In the lab, unstrained BN (hexagonal, AA' stacking, P63/mmc) shows a highest zone-centre phonon of 1367 cm⁻¹ (infrared spectroscopy). At the LDA level, boron nitride (BN) (No. 187) (+0.5% uniaxial strain along [0001]) (remark: without LO-TO splitting) shows a maximum zone-center phonon frequency (no LO-TO splitting) of 1382 cm^-1.

According to r²SCAN, full-Heusler SnMnCo2 (remark: without LO-TO splitting) has a maximum zone-center phonon frequency (no LO-TO splitting) of 249 cm^-1.

At the PBEsol level, Zn2Mg3O5 (No. 12) (remark: without LO-TO splitting) shows a maximum zone-center phonon frequency (no LO-TO splitting) of 548 cm^-1.

At the r²SCAN+rVV10 level, AlScBa2Se5 (No. 36) (remark: without LO-TO splitting) shows a maximum zone-center phonon frequency (no LO-TO splitting) of 415 cm^-1.